Crystal & Symmetry & Case & observed & Functional & Remark & Result \\
\hline
Ta$_{8}$Nb$_{3}$ & No. 12 & -1% biaxial strain parallel to (001) & - & r2SCAN & - & lattice constant a 15.38 angstrom; lattice parameter b 4.616 angstrom; length of lattice vector c 5.552 angstrom; crystallographic density D$_{x}$ 14.54 g/cm³; mean nearest-neighbour distance 2.834 angstrom; distance from niobium to the closest atom in its first coordination shell 2.827 angstrom \\
rock-salt CdS & Fm-3m & Cr substituting for Cd, 1 in 27 & - & r2SCAN & - & lattice constant a 5.442 angstrom; average bond length at the dopant site (6 nearest neighbors) 2.533 angstrom; per-atom volume change ΔV/V$_{0}$ -0.650 % \\
FePdNi$_{2}$N & No. 123 & substitutional Zn on the Fe site, 1 out of 6 & - & PBEsol & - & lattice constant a 3.732 angstrom; length of lattice vector c 3.861 angstrom; average bond length at the dopant site (2 nearest neighbors) 2.123 angstrom; per-atom volume change ΔV/V$_{0}$ 0.737 % \\
SbAs & No. 160 & - & a = 4.066, c = 10.889 Å (single crystal, 295 K, single-crystal X-ray diffraction) & r2SCAN & - & lattice constant a 4.065 angstrom; length of lattice vector c 11.190 angstrom \\
B1 TaC & - & - & a = 4.446 Å (NaCl type (B1)) & r²SCAN0 & - & lattice constant a 4.443 angstrom \\
ZrTiGe & No. 189 & - & - & r2SCAN & - & lattice constant a 7.094 angstrom; length of lattice vector c 3.742 angstrom; crystallographic density D$_{x}$ 6.467 g/cm³; mean nearest-neighbour distance 2.697 angstrom; minimum Ti–neighbor distance d$_{min}$ 2.570 angstrom \\
BaCa3Al8 & Cm & - & - & r2SCAN & - & lattice constant a 9.954 angstrom; lattice parameter b 5.741 angstrom; length of lattice vector c 9.960 angstrom \\
ordered Ag$_{2}$CdSi$_{0.5}$Ge$_{0.5}$S$_{4}$ & No. 6 & - & - & HSE06 & - & lattice constant a 6.634 angstrom; lattice parameter b 7.766 angstrom; length of lattice vector c 7.100 angstrom; crystallographic density D$_{x}$ 4.601 g/cm³; mean nearest-neighbour distance 2.312 angstrom; conventional unit cell angle β 90.17 ° \\
RbKMoCl$_{4}$Br$_{2}$ & No. 5 & - & - & r2SCAN & - & lattice constant a 9.949 angstrom; lattice parameter b 9.988 angstrom; length of lattice vector c 7.304 angstrom; crystallographic density D$_{x}$ 3.261 g/cm³; mean nearest-neighbour distance 2.670 angstrom; conventional unit cell angle β 132.9 ° \\
Fr$_{2}$NbSeCl$_{5}$ & No. 107 & +1.5% uniaxial deformation along [001] & - & r2SCAN & - & lattice constant a 7.500 angstrom; length of lattice vector c 10.81 angstrom; crystallographic density D$_{x}$ 4.342 g/cm³; mean nearest-neighbour distance 2.719 angstrom; distance from niobium to the closest atom in its first coordination shell 2.333 angstrom; maximum distance from Nb to its first-shell neighbors 2.599 angstrom \\
In6GaSb7 & C2/m & Hg substituting for In (site 1 of 3), 1 in 18 & - & r2SCAN & - & lattice constant a 13.99 angstrom; lattice parameter b 4.259 angstrom; length of lattice vector c 12.99 angstrom; average bond length at the dopant site (6 nearest neighbors) 3.080 angstrom; per-atom volume change ΔV/V$_{0}$ -0.039 % \\
ThOsH$_{6}$ & No. 166 & - & - & r2SCAN & - & lattice constant a 4.545 angstrom; length of lattice vector c 11.63 angstrom; crystallographic density D$_{x}$ 10.25 g/cm³; mean nearest-neighbour distance 1.785 angstrom \\
In$_{4}$N$_{2}$PSb & No. 38 & - & - & r2SCAN & - & lattice constant a 3.892 angstrom; lattice parameter b 7.989 angstrom; length of lattice vector c 11.38 angstrom; crystallographic density D$_{x}$ 6.007 g/cm³; mean nearest-neighbour distance 2.343 angstrom \\
Mn$_{2}$CoInN & No. 123 & - & - & PBEsol & - & lattice constant a 3.783 angstrom; length of lattice vector c 3.918 angstrom; crystallographic density D$_{x}$ 8.813 g/cm³; mean nearest-neighbour distance 2.062 angstrom; distance from manganese to the closest atom in its first coordination shell 1.892 angstrom; maximum distance from Mn to its first-shell neighbors 1.892 angstrom \\
NiAs-type TiTe & No. 194 & at a pressure of 3 GPa & TiTe (hexagonal, P63/mmc) at ambient pressure: a = 3.842, c = 6.403 Å & r2SCAN & - & lattice constant a 3.651 angstrom; length of lattice vector c 7.158 angstrom; crystallographic density D$_{x}$ 7.051 g/cm³; mean nearest-neighbour distance 2.765 angstrom; distance from titanium to the closest atom in its first coordination shell 2.765 angstrom; maximum distance from Ti to its first-shell neighbors 2.765 angstrom \\
InAl3P4 & Amm2 & -2% biaxial strain in the (100) plane & - & PBEsol & - & lattice constant a 3.997 angstrom; lattice parameter b 7.722 angstrom; length of lattice vector c 10.91 angstrom; crystallographic density D$_{x}$ 3.153 g/cm³; mean nearest-neighbour distance 2.359 angstrom; distance from phosphorus to the closest atom in its first coordination shell 2.321 angstrom \\
RbK2Ag3Sb2 & R-3m, #166 & cadmium at the silver position, 1 in every 12 substituted & - & r2SCAN & - & lattice constant a 6.229 angstrom; length of lattice vector c 22.91 angstrom; average bond length at the dopant site (2 nearest neighbors) 2.752 angstrom; per-atom volume change ΔV/V$_{0}$ 0.199 % \\
Ag$_{7}$AsS$_{6}$ & No. 198 & - & a = 10.475 Å (diffraction) & PBE+D3 & - & lattice constant a 10.382 angstrom \\
K$_{2}$YBiS$_{4}$ & No. 10 & substitutional Cd on the Bi site, 1 out of 4 & - & r2SCAN & - & lattice constant a 7.043 angstrom; lattice parameter b 4.061 angstrom; length of lattice vector c 7.701 angstrom; average bond length at the dopant site (6 nearest neighbors) 2.792 angstrom; per-atom volume change ΔV/V$_{0}$ -1.376 % \\
Eu2BiSb2 & Immm & at 2 GPa & - & PBEsol & - & lattice constant a 4.363 angstrom; lattice parameter b 7.582 angstrom; length of lattice vector c 8.636 angstrom; crystallographic density D$_{x}$ 8.793 g/cm³; mean nearest-neighbour distance 3.143 angstrom; distance from europium to the closest atom in its first coordination shell 3.250 angstrom \\
MgV$_{2}$O$_{6}$ & No. 12 & - & a = 9.296, b = 3.5, c = 6.741 Å (monoclinic brannerite-type, powder XRD, on the paper's own axes) & r2SCAN & doubtful: this method may have relaxed the cell to another structure than the given one & lattice constant a 9.736 angstrom; length of lattice vector c 7.010 angstrom; crystallographic density D$_{x}$ 3.166 g/cm³; conventional unit cell angle β 98.17 ° \\
MgZn$_{2}$P$_{2}$ & - & (11$\bar{2}$0) surface slab, ~8 Å thick, indexed on the ordered crystal's axes & - & PBEsol & - & lattice constant a 6.431 angstrom; lattice parameter b 6.751 angstrom; mean nearest-neighbour distance 2.424 angstrom; geometric thickness (center to center of the outermost atoms) 6.124 angstrom \\
NpS2 & P4/nmm & - & - & PBEsol & - & lattice constant a 3.854 angstrom; length of lattice vector c 7.425 angstrom; crystallographic density D$_{x}$ 9.070 g/cm³; mean nearest-neighbour distance 2.751 angstrom; min. internuclear distance 2.725 angstrom \\
chalcopyrite-type CuPN$_{2}$ & - & +2.4% uniaxial deformation along [001] & unstrained CuPN2 (I-42d): a = 4.503, c = 7.616 Å (powder X-ray diffraction) & r2SCAN & - & lattice constant a 4.420 angstrom; length of lattice vector c 7.855 angstrom; crystallographic density D$_{x}$ 5.303 g/cm³; mean nearest-neighbour distance 1.759 angstrom; distance from nitrogen to the closest atom in its first coordination shell 1.649 angstrom; maximum distance from N to its first-shell neighbors 1.649 angstrom \\
CoAsO$_{4}$ & No. 12 & at a pressure of 6 GPa & - & r²SCAN+D3(BJ) & - & lattice constant a 9.617 angstrom; lattice parameter b 2.805 angstrom; length of lattice vector c 4.808 angstrom; crystallographic density D$_{x}$ 5.817 g/cm³; mean nearest-neighbour distance 1.840 angstrom; distance from cobalt to the closest atom in its first coordination shell 1.883 angstrom \\
VB2 & R-3m & +1.6% uniaxial strain along [0001] & unstrained VB2 (hexagonal, P6/mmm): density 5.1 g/cm³ (theoretical density) & r2SCAN & - & lattice constant a 2.924 angstrom; length of lattice vector c 20.34 angstrom; crystallographic density D$_{x}$ 4.802 g/cm³; mean nearest-neighbour distance 1.876 angstrom; distance from boron to the closest atom in its first coordination shell 1.689 angstrom; maximum distance from B to its first-shell neighbors 1.786 angstrom \\
InMnVF$_{6}$ & No. 149 & -1.2% uniaxial deformation along [11$\bar{2}$0] & - & r2SCAN & - & lattice constant a 5.525 angstrom; length of lattice vector c 5.731 angstrom; crystallographic density D$_{x}$ 3.709 g/cm³; mean nearest-neighbour distance 2.051 angstrom; distance from vanadium to the closest atom in its first coordination shell 1.932 angstrom; maximum distance from V to its first-shell neighbors 1.980 angstrom \\
rutile RuO$_{2}$ & - & - & a = 4.491, c = 3.106 Å (tetragonal, 298 K), density 6.97 g/cm³ (tetragonal, relative density) & r2SCAN & - & lattice constant a 4.483 angstrom; length of lattice vector c 3.113 angstrom; crystallographic density D$_{x}$ 7.064 g/cm³; mean nearest-neighbour distance 1.936 angstrom; average distance d$_{avg}$ from Ru to the 6 nearest atoms 1.970 angstrom \\
Mg$_{2}$OS & No. 59 & -0.8% biaxial strain parallel to (001) & - & r2SCAN & - & lattice constant a 3.490 angstrom; lattice parameter b 3.955 angstrom; length of lattice vector c 7.897 angstrom; crystallographic density D$_{x}$ 2.945 g/cm³; mean nearest-neighbour distance 2.140 angstrom; distance from sulfur to the closest atom in its first coordination shell 2.551 angstrom \\
Ni$_{8}$Sb & No. 139 & - & - & r2SCAN & - & lattice constant a 7.553 angstrom; length of lattice vector c 3.605 angstrom; crystallographic density D$_{x}$ 9.548 g/cm³; mean nearest-neighbour distance 2.446 angstrom; min. internuclear distance 2.408 angstrom \\
VBr3 & C2/m & no spin & VBr3 (BiI3 type, R-3): density 4.2 g/cm³ (298 K, pycnometer) & r²SCAN+D3(BJ) & - & lattice constant a 6.251 angstrom; lattice parameter b 10.23 angstrom; length of lattice vector c 6.569 angstrom; crystallographic density D$_{x}$ 4.801 g/cm³; mean nearest-neighbour distance 2.439 angstrom \\
InGa4N2As3 & R3m & - & - & PBEsol & - & lattice constant a 3.725 angstrom; length of lattice vector c 46.99 angstrom; crystallographic density D$_{x}$ 5.702 g/cm³; mean nearest-neighbour distance 2.214 angstrom; distance from gallium to the closest atom in its first coordination shell 1.930 angstrom; maximum distance from Ga to its first-shell neighbors 2.465 angstrom \\